formula; space group; case; method; remark; result; lab value
tetragonal PbTiO3; P4mm; +0.75% shear strain between [001] and [100]; LDA (VWN); -; calculated band gap 1.75 eV; -
amorphous Ge14S50Se36; -; -; r2SCAN+rVV10; a learned potential made the glass; "harmonic heat capacity (500 K) 0.440 J/(g K); harmonic heat capacity (600 K) 0.445 J/(g K)"; -
titanium tantalum carbide TiTa5C6; C2/m, no. 12; -; r2SCAN; -; "width of hyperbolic range 0.00 eV; mean interband ε2 from 800 to 2500 nm 11"; -
As4BeCdGe2; I-4, no. 82; -; HSE06; -; calculated band gap 1.04 eV; -
P-3m1 Ti2O(0001) on P-3m1 SrMg2As2(0001); -; -; r2SCAN+rVV10; -; "shortest distance across 2.68 Å; interface dipole 2.09 eV"; -
Hf-Pd compound Hf3Pd; P4/mmm, no. 123; -; r2SCAN; -; "nearest neighbours (Hf–Pd) 2.87 Å; nearest neighbours (Hf–Hf) 3.09 Å"; -
Mn3ZnC; Pm-3m; -2.4% biaxial strain in the (110) plane; HSE06; -; lowest optical phonon at the zone centre (negative if imaginary) 137.6 cm⁻¹; -
lanthanum indium aluminum sulfide LaIn2AlS6; C2/c, no. 15; -; HSE06; -; "calculated least direct gap 3.01 eV; calculated band gap with spin-orbit coupling 3.01 eV"; -
cadmium beryllium sulfide Cd3BeS4; I-42m, no. 121; -; r2SCAN with HSE06 band edges; -; n type limit below conduction band -0.34 eV; -
Cs2CdCr4O14·2H2O; P-1, no. 2; -; r2SCAN; -; "strongest infrared line 3437 cm-1; strongest infrared line's intensity 4649 km/mol; total infrared intensity 19509 km/mol; highest polar longitudinal frequency 3466 cm-1"; -
Zr-Nb-Mo compound ZrNb5Mo6; Immm, no. 71; -; r2SCAN; -; "states at the Fermi level per eV per atom of its element (Zr 4d) 0.56; states at the Fermi level per eV per atom of its element (Nb 4d) 0.41; states at the Fermi level per eV per atom of its element (Mo 4d) 0.66"; -
Sc-Ru-In compound Sc2RuIn2; I4/mmm, no. 139; -; r2SCAN; -; "absorption of a small sphere in water (400 to 700 nm) 12 μm²/μm³; absorption of a small sphere in water (700 to 1350 nm) 3.1 μm²/μm³"; -
BaAgZn2; R-3m; -; LDA; -; energy of formation -0.19 eV/atom; -
Li-Ir-Pt compound LiIr2Pt2; P-3m1, no. 164; -; LDA; -; calculated band gap 0.00 eV; -
scandium nickel germanide Sc6Ni5Ge; Cmmm, no. 65; -; r2SCAN; -; resistivity times mean free path along worst axis 12.5 ×10⁻¹⁶ Ω m²; -
strontium palladium bromide SrPdBr6; R-3, no. 148; -; r2SCAN; -; volume 30.7 Å³/atom; -
C5H9CdClN2S3; P-1, no. 2; -; r2SCAN+rVV10 shifted to the HSE06 gap; -; "refractive index at long wavelengths 1.80; electronic permittivity 3.25; refractive index at 589 nm 1.84; birefringence at long wavelengths 0.280; birefringence at 589 nm 0.315; Abbe number 28"; -
rhodium gallium phosphide Rh2GaP; P2_1/c, no. 14; -; r2SCAN; -; energy of formation -0.74 eV/atom; -
Y2RuGeSi; C2/m; -; r2SCAN; -; states at the Fermi level 0.49 per eV per atom; -
Ca-Mg-Ru compound Ca2MgRu2; Immm, no. 71; -; r2SCAN; -; "states at the Fermi level per eV per atom of its element (Ca 3d) 0.17; states at the Fermi level per eV per atom of its element (Ru 4d) 0.38"; -
titanium tin oxide Ti3Sn7O20; Cmmm, no. 65; Ti_i center; r2SCAN with HSE06 band edges; further charges may be stable; "unpaired electrons (charge +4) 0.00; unpaired electrons (charge +3) 1; unpaired electrons (charge +2) 0.00"; -
Zr(O2)(SO4); Pnma; -; r2SCAN; -; "quadrupole coupling size (S) 0.678 MHz; highest NQR line (S) 0.369 MHz"; -
SSeTa4; P4mm, no. 99; -; the Boltzmann equation for a metal (on r2SCAN's electron-phonon coupling, with PBEsol's spin-orbit correction); -; "mean free path of electrons at 300 K in r2SCAN, with any correction for spin-orbit coupling 3.1 nm; phonon-limited resistivity at 300 K in r2SCAN, with any correction for spin-orbit coupling 125.24 μΩ cm; resistivity at 300 K of a square wire 8 nm wide in r2SCAN, with any correction for spin-orbit coupling 131.7 μΩ cm; Drude lifetime of the electrons at 300 K in r2SCAN, with any correction for spin-orbit coupling 7.1 fs; ratio of the highest to the lowest resistivity by direction 2.74; phonon-limited resistivity at 300 K along the best direction 98.71 μΩ cm"; -
Mg2S2SeZn; Cmc2_1, no. 36; V_Zn center; HSE06; -; "transition level above valence band (+2/0) 0.94 eV; transition level below conduction band (+2/0) 2.87 eV; transition level above valence band (0/-1) 1.61 eV; transition level below conduction band (0/-1) 2.20 eV; transition level above valence band (-1/-2) 1.63 eV; transition level below conduction band (-1/-2) 2.18 eV"; -
zirconium aluminum nitride Zr2AlN; R-3m, no. 166; -; MS-B86bl; -; "density of states within about 0.2 eV of the Fermi level 0.360 states/eV per atom; mean Fermi velocity 4.768 10⁵ m/s"; -
MnH2Se2O8; P21/c; -; r2SCAN+U; -; "energy above hull 30 meV/atom; density 3.39 g/cm³"; -
Ag5Br2S4V; Amm2, no. 38; -; r2SCAN shifted to the HSE06 gap; -; "refractive index at long wavelengths 2.91; electronic permittivity 8.44; refractive index at 589 nm 3.42; birefringence at long wavelengths 0.249; birefringence at 589 nm 0.819; onset of direct absorption at 1 per μm 1.19 eV"; -
GeS3Se3Zr2; P3m1, no. 156; (10-10)-plane biaxial strain: +1.5%, cell clamped out of plane; HSE06; -; calculated band gap 0.54 eV; -
Y-Au-Sn compound Y2Au3Sn2; R-3m, no. 166; -; r2SCAN; -; "unscreened plasma energy of free electrons 3.43 eV; least unscreened plasma energy over polarisations 2.69 eV; lowest plasmon 12.74 eV; plasmonic quality −ε1/ε2 at 633 nm 0.12; sunlight absorbed by an opaque piece 40 %; daylight through a 10 nm film 21 %"; -
hafnium tin oxide HfSn2O6; P-31m, no. 162; lattice parameters set to HfPt2O6 values; r2SCANh; -; calculated band gap 5.10 eV; -
MnP-type SV; -; uniaxially strained by -1.6% along [100]; r2SCAN; -; "lattice constant a 5.754 Å; lattice constant b 3.229 Å; lattice constant c 5.799 Å; density 5.116 g/cm³; mean distance to the nearest neighbour 2.315 Å; shortest distance from V to its first shell of neighbours 2.315 Å"; "SV (Pnma): a = 5.854, b = 3.31, c = 5.825 Å (diffraction, on the paper's own axes); unstrained SV (hexagonal, P63/mmc): density 4.89 g/cm³ (theoretical density)"
manganese cadmium aluminum oxide MnCdAl4O8; F-43m, no. 216; -; HSE06; -; volume 10.2 Å³/atom; -